Calculated properties

## ordered ZnSe0.75S0.25 (P-43m, no. 215)
PBEsol results
Hill-averaged Poisson ratio: 0.309
longitudinal acoustic velocity (polycrystalline average): 4.602 km/s
polycrystalline transverse sound velocity: 2.420 km/s
θ_D from elastic constants: 289.3 K

## Pa-3 PtP2(110) on F-43m InSb(110)
r²SCAN+rVV10 results
interface separation energy: 1.25 J m⁻²
d_min (film–substrate): 2.53 angstrom
interface dipole (ID): 0.956 eV

## SrBiFeO4 (P21/m, no. 11)
r²SCAN+U results
theoretical density: 5.84 g/cm³

## Re3ON (0001) surface (P-3m1, no. 164)
r2SCAN results
work function: 6.5 eV

## YNi3Al9 (R32)
r2SCAN results
temperature coefficient of resistivity at 300 K: 0.41 % per K
77 K resistivity: 1.1 μΩ-cm
8 nm wire resistivity at 300 K along the best of three axes: 43 μΩ-cm
300 K current-weighted mean free path of conduction electrons: 24 nm
Drude momentum relaxation time at 300 K: 34 fs
electronic thermal conductivity from the Wiedemann–Franz law at 300 K: 59 W/m·K

## SnP2O6F2 (P-3, no. 147)
HSE06 results
calculated smallest direct gap: 6.89 eV
calculated band gap including spin-orbit coupling: 6.64 eV
calculated direct band gap with SOC: 6.89 eV

## CaAgP (10-11) surface (P63/mmc, no. 194)
RPBE results
remark: relaxed again to a volume 9% larger than its try's
NH adsorption energy using the revised PBE functional of Hammer, Hansen and Nørskov: 0.60 eV

## Hf5Ga3 (P63/mcm, no. 193)
r2SCAN results
magnetisation μ_0M: 0.059 T
spin polarization ratio at the Fermi level: 0.0 %

## Mn2InTaO6 (R3, no. 146)
r²SCAN+U results
phonon cut-off frequency ν_max: 768 1/cm
highest longitudinal-optic mode frequency at the Brillouin zone centre: 768 1/cm
centroid of the phonon DOS: 324 1/cm
Debye temperature from the mean phonon frequency: 621 K
largest gap in the vibrational density of states (VDOS): 69 1/cm
vibrational energy at 0 K: 60.2 meV per atom

## CsGdO2 (P63/mmc, no. 194)
r2SCAN results
net magnetic moment μ: 1.8 Bohr magnetons per atom

## YTiO3 (P-1, no. 2)
r²SCAN+U results
maximum on-site magnetic moment: 0.46 Bohr magnetons
magnetisation μ_0M: 0.00 T
experimental value: YTiO3 (Pnma): ordered moment 0.753 μB (for Ti, the component along the 7.6 Å axis, at 2 K, by neutron diffraction, on a powder); YTiO3 (orthorhombic GdFeO3-type perovskite, Pnma): saturation moment per atom 0.168 μB (single crystal, 5 K, SQUID magnetometry)

## Ag2PdCr2S6 (C2/m), at 600 K
r2SCAN results
phonon thermal conductivity: 2.5 W/m·K
lattice thermal conductivity without isotope scattering: 2.5 W/m·K
lattice thermal conductivity of a polycrystal with 100 nm grains: 2.2 W/m·K
phonon thermal diffusivity D_ph: 1.3 mm²/s
heat capacity at constant volume (C_v): 1.97 MJ/(m³ K)
heat-capacity-weighted anharmonic phonon linewidth as a percentage of frequency: 6.4